{"formula": "SrScIn₂", "sg": "P4/mmm, no. 123", "xc": "r2SCAN meta-GGA", "Sc 3d orbital occupancy per atom": 1.8, "Sc 3d-band center vs. E_F (occupied states) [eV]": -1.26, "In 5s orbital occupancy per atom": 1.4, "In 5s-band center vs. E_F (occupied states) [eV]": -5.35, "In 5p orbital occupancy per atom": 2.6, "In 5p-band center vs. E_F (occupied states) [eV]": -1.77}
{"formula": "ZnTe (100) on a CdSnAs₂ (100) substrate, coincidence cell 3", "xc": "r²SCAN+rVV10", "ideal work of separation [J/m²]": 1.31, "shortest interfacial contact distance [angstrom]": 2.41}
{"formula": "rock-salt PbTe", "sg": "Fm-3m", "xc": "HSE06+SOC", "undoped Seebeck coefficient α at room temperature (scattering rate ∝ DOS) [μV K⁻¹]": -133, "undoped Seebeck coefficient α at 600 K (scattering rate ∝ DOS) [μV K⁻¹]": -135, "undoped Seebeck coefficient α at 900 K (scattering rate ∝ DOS) [μV K⁻¹]": -114}
{"formula": "Ti₂FeCoSb₂", "sg": "P4̄m2, no. 115", "xc": "r²SCAN+SOC", "magnetocrystalline anisotropy coefficient [MJ/m³]": 0.12, "anisotropy energy E_ani [meV per magnetic atom]": 0.075}
{"formula": "Sr₂Pb₂CePrCu₃O₁₀", "sg": "Cm, no. 8", "xc": "r²SCAN+U", "remark": "without scattering by spins", "directionally averaged isotopically pure lattice thermal conductivity κ_lat at room temperature from the Boltzmann transport equation with r²SCAN+U [W/(m K)]": 2.02}
{"formula": "ZrMnAu₂", "sg": "P2₁/m, no. 11", "xc": "r2SCAN meta-GGA", "magnetic moment [μ_B/atom]": 0.00}
{"formula": "6H-ZnS", "xc": "GGA-PBEsol", "average volume per atom [A^3/atom]": 19.2, "observed": "ZnS (16-layer polytype, P63mc): volume 19.78 Å³/atom (diffraction)"}
{"formula": "Ba₂ZnOsO₆", "sg": "Fm3̄m, no. 225", "xc": "r2SCAN meta-GGA", "highest ν_NQR(O) [MHz]": 1.32}